compound  space group  system  method  remark  result  observed
orthorhombic GaAlPAs  Pmm2, #25  (100) plane strained biaxially by +1.5%  GW (G0W0 from r²SCAN)  -  calculated direct gap Eg,dir 2.245 eV  -
rhombohedral Rb5CuBiAs  R3m, #160  -  HSE  -  calculated direct gap Eg,dir 1.028 eV  -
orthorhombic CdHg4STe4  Imm2, #44  at the lattice parameters of MgHg4STe4  HSE  -  calculated direct gap Eg,dir 0.157 eV  -
tetragonal ordered Cs0.5Rb0.5H  P4/mmm, #123  (110) plane strained biaxially by -2.4%  GW (G0W0 from PBE)  -  calculated direct gap Eg,dir 4.712 eV  -
tetragonal ScZrTaO6 (100) surface  P42nm, #102  d_slab = 9.6 Å  HSE  -  calculated direct gap Eg,dir 5.215 eV  -
In3Ga3As2Sb4  Pmm2  -  HSE  -  calculated direct gap Eg,dir 0.213 eV  -
rhombohedral CsLaTe2  R3m, #160  +2.4% uniaxial deformation along [11-20]  r²SCAN  -  calculated direct gap Eg,dir 2.505 eV  -
CuGePS  R3m  +1.12% shear strain between [1-100] and [11-20]  HSE  doubtful  calculated direct gap Eg,dir 0.627 eV  -
hexagonal stannous bromide (10-10) surface  P63/m, #176  d_slab = 14.3 Å  HSE12s  -  calculated direct gap Eg,dir 3.264 eV  bulk SnBr2 (Pnma): band gap 3.4 eV
rhombohedral Zn2Ga2O5  R3m, #160  -  GGA-PBEsol  -  calculated direct gap Eg,dir 1.147 eV  -
rhombohedral MgInGaO4  R3m, #160  (0001) biaxial strain, ε∥ = -3%, ε⊥ = 0  HSE  -  calculated direct gap Eg,dir 4.269 eV  -
rhombohedral Li3TaS3Te  R3m, #160  -  LDA  -  calculated direct gap Eg,dir 2.799 eV  -
trigonal Pb2CdSSe2  P-3m1, #164  -  GGA-PBEsol  -  calculated direct gap Eg,dir 0.432 eV  -
trigonal Li2Ta2Se3S  P3m1, #156  -  HSE  -  calculated direct gap Eg,dir 1.715 eV  -
In4Al2AsPSb4  C2  -  GGA-PBEsol  doubtful: the gap is so narrow that the bands may be crossed or inverted  calculated direct gap Eg,dir 0.046 eV  -
monoclinic AgCdGaTe2Se  Cc, #9  -  HSE  -  calculated direct gap Eg,dir 0.986 eV  -
tetragonal Sn5SSe3Te  I4mm, #107  at the lattice parameters of Pb5SSe3Te  HSE  -  calculated direct gap Eg,dir 0.489 eV  -
rhombohedral C5N4  R3c, #161  (11-20) plane strained biaxially by +3%  HSE06+D3  -  calculated direct gap Eg,dir 7.738 eV; 50th-percentile optical transition energy 10.37 eV; E(ε) − E(0) 0.548 meV per atom; avg. in-plane stress (+ = tension) 0.461 GPa  -
monoclinic Ga2Al2As3Sb  C2, #5  -  r²SCAN+D3(BJ)  -  calculated direct gap Eg,dir 1.226 eV  -
triclinic C10H8BCl2N2  P-1, #2  external pressure of 4 GPa  HSE06+D3  -  calculated direct gap Eg,dir 0.527 eV  -
monoclinic Zn6S5Te  Cm, #8  -  DD-RSH-CAM  -  calculated direct gap Eg,dir 2.241 eV  -
monoclinic ordered Ga0.25Al0.75N  C2/m, #12  (001) plane strained biaxially by -1%  OFR2  -  calculated direct gap Eg,dir 3.830 eV  Ga0.25Al0.75N (alloy, P63mc): band gap 5.2 eV (film, doped, 295 K, photoluminescence)
Ca2AlGeAs  P21/m  (010) surface, 16.9 Å film  HSEsol  -  calculated direct gap Eg,dir 1.097 eV  -
15R-zinc(II) sulfide  -  +1.2% uniaxial deformation along [11-20]  GW (G0W0 from r²SCAN)  -  calculated direct gap Eg,dir 3.542 eV  unstrained ZnS (sphalerite, F-43m): band gap 3.6 eV (at Γ)